With r2SCAN with HSE06 band edges, we obtain for Se on As's site in Mg3As2 [Ia-3] (site 24d at 0.27 0 0.25, in the growth that favours it most) a formation energy E_f of the defect with charge +1 for a Fermi level at the top of the valence band of -1.14 eV and a formation energy E_f of the defect with charge 0 for a Fermi level at the top of the valence band of 0.87 eV.

With r2SCAN-L, we obtain for AgBi3O6 [P2/m] a volume of 15 Å^3/atom.

Calculations on Cd2Zn3SSe4 [R3m] (-4.5% biaxial strain in the (11-20) plane) with PBEsol yield a calculated min. direct gap of 0.746 eV.

Calculations on RbLaSeS [R3m] with r2SCAN+rVV10 yield a ⟨V_Bader⟩(Rb) of 28.9 Å^3, a ⟨V_Bader⟩(La) of 22.1 Å^3, a ⟨V_Bader⟩(Se) of 40.4 Å^3 and a ⟨V_Bader⟩(S) of 36.5 Å^3.

With r²SCAN, we obtain for a substitutional W impurity at the Si site in wurtz-stannite MgCu2SiSe4 (1 in 4) a lattice parameter along the a axis of 7.989 Å, a unit-cell parameter b of 6.806 Å, a cell length c of 6.542 Å, an average of the 4 shortest interatomic distances from the doping site of 2.428 Å and a per-atom volume change ΔV/V0 of 1.231 %.

With LAK, we obtain for RbNiF3 [Pm-3m] (on the lattice of KNiF3) a net magnetic moment μ of 0.0 μ_B/atom. Experiment gives RbNiF3 (P63/mmc) a net moment of 0.151 μB/atom (at 4.2 K, from the saturation magnetisation, on a single crystal).

With HSE06 with spin–orbit coupling, we obtain for holes in Mg2Si2As3P [C2] a S at carrier concentration 1e+18 cm⁻³ and T = 300 K of 384 uV/K, a S at carrier concentration 1e+19 cm⁻³ and T = 300 K of 207 uV/K, a S at carrier concentration 1e+20 cm⁻³ and T = 300 K of 117 uV/K and a S at carrier concentration 1e+21 cm⁻³ and T = 300 K of 72 uV/K.

With r²SCAN, we obtain for Eu2PdSi3 [P6/mmm] a real relative permittivity (n² − k²) at 633 nm of 5.0 and an ε2 at 633 nm of 13.

Calculations on TiVPd8 [P4/m] with MS-PBEl yield a net magnetic moment μ of 0.2 μ_B/atom.

Calculations on SrCa2S3 [P-3m1] with r²SCAN yield a modulus of rigidity of 39.8 GPa, a Young's modulus of 97.1 GPa, a Poisson's ratio σ of 0.22, a mass density of 2.98 g/cm3, a bulk modulus of 58.0 GPa and a universal anisotropy index A^U of 0.29.

Calculations on CB electrons in YVO2(SeO3)2 [Aem2] with HSE06 with spin–orbit coupling yield a (S²σ/τ)_max at room temperature of 18 ×10¹⁰ W/(m K² s), a (S²σ/τ)_max at T = 600 K of 25 ×10¹⁰ W/(m K² s) and a (S²σ/τ)_max at T = 900 K of 30 ×10¹⁰ W/(m K² s).

Calculations on holes in Dy2O2(CN2) [P-3m1] with HSE06 yield a S at carrier concentration 1e+18 cm⁻³ and T = 600 K of 785 uV/K, a S at carrier concentration 1e+19 cm⁻³ and T = 600 K of 586 uV/K, a S at carrier concentration 1e+20 cm⁻³ and T = 600 K of 388 uV/K and a S at carrier concentration 1e+21 cm⁻³ and T = 600 K of 192 uV/K.

With r2SCAN+U+rVV10, we obtain for BeCrSnF6 [P1] an electron DOS mass mde of 1.3 m_0, an effective density of states in the conduction band at room temperature of 3.6e+19 per cm³, a ΔE to next CB (same spin) of 0.70 eV, an energy of the opposite-spin conduction band minimum above the CBM of 0.39 eV, a mh* of 30 m_0 and an effective hole mass for density of states calculations of 13 m_0.

Calculations on ZnCuAl4O8 [F-43m] (at 2 GPa) with PBEsol+DMFT yield a calculated band gap of 4.9 eV.

With r²SCAN, we obtain for CrPtNi6 [Fmmm] a volume of 12 Å^3/atom.

Calculations on Mg2Au6Zn [P42/mnm] with r²SCAN yield a Vzz(Mg) of -0.24 ×10²¹ V/m², a Mg-site field-gradient asymmetry parameter of 0.31, a magnitude of the Mg quadrupole coupling constant of 1.16 MHz, a highest nuclear quadrupole resonance frequency of magnesium of 0.342 MHz, a Vzz(Zn) of 2.66 ×10²¹ V/m² and a Zn-site field-gradient asymmetry parameter of 0.17.